Simulation summary

Compound; Space group; System; Theory; Remark; Result; measured
delafossite silver aluminate; R3̄m; -0.8% uniaxial strain along [1-100]; LDA; -; volume per atom 10.6 Å³ per atom; unstrained AgAlO2 (P63/mmc): volume 11.09 Å³/atom (diffraction)
monoclinic Zn₃Mg₃GeO₈; C2/m; -; SevenNet-0 (machine-learned potential); -; volume per atom 10.5 Å³ per atom; -
tetragonal Cr₂KCs₂Br₇; I4/mmm; -; r²SCAN+U+rVV10; -; net spin moment 0.67 μ_B/atom; -
orthorhombic Pb₂CaSrO₆; Pmc2₁; -; SevenNet-0 (machine-learned potential); -; compression modulus 102 GPa; -
orthorhombic AlCdTh₅As₃; Amm2; -; r2SCAN; -; volume per atom 27.9 Å³ per atom; -
tetragonal HgRu₂Lu₃; P4/mmm; -; r2SCAN; -; "imaginary part of the interband dielectric function at 0.5 eV 29; imaginary part of the interband dielectric function at 0.75 eV 19; imaginary part of the interband dielectric function at 1 eV 19; imaginary part of the interband dielectric function at 1.25 eV 16; imaginary part of the interband dielectric function at 1.5 eV 13; imaginary part of the interband dielectric function at 2 eV 12"; -
orthorhombic ordered Hf₀.₃₇₅Zr₀.₅Ti₀.₁₂₅; Pmm2; -; r2SCAN; -; "per-atom electron population of the occupied Hf(5d) states 3.2; E_F-referenced center of mass of the occupied Hf 5d partial DOS -1.53 eV; per-atom electron population of the occupied Zr(4d) states 3.0; E_F-referenced center of mass of the occupied Zr 4d partial DOS -1.52 eV; per-atom electron population of the occupied Ti(3d) states 2.9; E_F-referenced center of mass of the occupied Ti 3d partial DOS -1.18 eV"; -
alpha-PbO2-type germanium dioxide; Pbcn; n-type carriers; HSE06 + spin-orbit coupling; -; "maximum power factor divided by relaxation time at 300 K 2.1 ×10¹⁰ W/(m K² s); maximum power factor divided by relaxation time at 600 K 5.8 ×10¹⁰ W/(m K² s); maximum power factor divided by relaxation time at 900 K 10 ×10¹⁰ W/(m K² s)"; -
rhombohedral BaTl₂O₂; R3̄m; -; r²SCAN+rVV10; -; volume per atom 22.2 Å³ per atom; -
hexagonal lanthanum oxide; -; O vacancy diffusion, charge state +2; HSE06; not checked against measurements; migration barrier for the shortest hop (2.89 Å) 0.71 eV; -
monoclinic SrNa₂I₂Br₂; C2/m; -; r²SCAN+rVV10; -; enthalpy of formation -1.81 eV per atom; -
monoclinic BiSnLa₄Se₂; P2/m; -; r²SCAN+rVV10; -; "nearest-neighbour bond length d(La–Se) 3.12 Å; nearest-neighbour bond length d(La–Sn) 3.19 Å; nearest-neighbour bond length d(La–Bi) 3.23 Å"; -
Cs2MgMnF6; R3m; -; r²SCAN+U; -; "energy above the convex hull 0.0 meV atom⁻¹; D_calc 4.59 g/cm3"; -
NbAu8; I4/mmm; -; r2SCAN; -; "optical dielectric constant (real part, 633 nm) -10; ε_2 at 633 nm 16"; -
tetragonal Al₅FeMn₄Si₅; I4mm; double counting: fixed, bands: r2scan, kelvin: 600; r²SCAN+DMFT at 600 K with a fixed double counting; sensitive to the assumed scattering; paramagnetic PF (DMFT, 600 K) 10.2 μW/(cm K²); -
orthorhombic Al₂Ga₉Mg₃; Immm; -; r2SCAN; -; "L* value 91; color coordinate a* -1; b* 0.00; C* 1"; -
Fr3CsPt2H4; Amm2; +3% biaxial strain in the (100) plane, other dimensions held; r²SCAN-L; -; computed band gap E_g 1.44 eV; -
CaPdAg4; F-43m; -; r2SCAN; -; density of states within about 0.2 eV of the Fermi energy 0.258 states/eV per atom; -
ZrTi3N4O2; Cm; -; r²SCANh; doubtful: the cell and its end members may not have kept one structure; alloy formation enthalpy from the C2/m parent compounds Ti₂N₂O and Zr₂N₂O -3.649 meV atom⁻¹; -
rhombohedral TlSr₂IO₆; R3; -; r2SCAN; doubtful: two programs disagree under PBEsol; m_h* (harmonic average over directions) 3.274 mₑ; -
orthorhombic Sn₂NiBa; Cmmm; -; r2SCAN; -; "unscreened Drude ħω_p 4.03 eV; lowest of the three principal unscreened plasma energies 1.85 eV; lowest-energy plasmon 11.58 eV; plasmonic FOM (−Re ε/Im ε) at 633 nm 0.07; fraction of incident sunlight absorbed by an opaque specimen 48 %; daylight transmittance of a 10 nm film 37 %"; -
trigonal RbGeSbBr₆; P312; +1% uniaxial strain along [0001]; PBEsol; -; "lowest Γ-point phonon frequency excluding acoustic modes (imaginary reported as negative) 15.15 cm⁻¹; average ε_∞ 4.050; n_∞ (orientational average) 2.013; signed birefringence (n_ε − n_ω) -0.327"; -
tetragonal ZrFe₂Si₂(100) surface; I4/mmm; 5.7 Å film; optB88-vdW; -; "density of states within about 0.2 eV of the Fermi energy 1.069 states/eV per atom; spin polarization around the Fermi energy -30.27 %; largest local magnetic moment (spin contribution) 1.405 μB"; -
tetragonal Ga₃AgSr; I4̄m2; -; r2SCAN; -; "stiffness coefficient c11 110 GPa; stiffness coefficient c12 22.6 GPa; stiffness coefficient c13 43.8 GPa; stiffness coefficient c33 113 GPa; stiffness coefficient c44 35.3 GPa; stiffness coefficient c66 27.6 GPa"; -
cubic Nb₃Sb₂Te₅; I4̄3m; Sb vacancy (V_Sb); HSE06; -; "(+1/0) level relative to the valence band maximum 0.47 eV; (+1/0) level's depth below the conduction band minimum 0.78 eV"; -
orthorhombic AlNi₄Y; Cmmm; -; r2SCAN; -; DOS at the Fermi level 0.49 per eV per atom; -
tetragonal AgFe₂La₅; I4/mcm; -; r2SCAN; -; "Fe-site V_zz -4.54 ×10²¹ V/m²; (V_xx − V_yy)/V_zz at the Fe site 0.79; Ag-site V_zz -3.71 ×10²¹ V/m²; (V_xx − V_yy)/V_zz at the Ag site 0.73"; -
Sc2ZrTi3Mn2P4; Cm; -; LDA; doubtful: it includes the strain energy of another functional's geometry; alloy formation enthalpy from the Pmm2 parent compounds Sc₂Zr₃Ti₃P₄ and Sc₂Ti₃Mn₃P₄ 11.81 meV atom⁻¹; -
P6/mmm YCu5(10-10) on Fd-3m Ge(100); -; -; r²SCAN+rVV10; -; "d_min (film–substrate) 2.41 Å; interfacial dipole energy -1.21 eV"; -
inverse Heusler CoFe₂Si; -; -; vdW-DF2; -; enthalpy of formation -0.16 eV per atom; -
tetragonal Al₂Mg₃Ge₃P₈; P4̄; -; r2SCAN; -; volume per atom 21.6 Å³ per atom; -
trigonal NpCaNaCl₆; P3̄1c; 237Np Mössbauer resonance; r2SCAN; -; isomer shift (IS) at the Np site relative to NpAl₂ 30 mm/s; -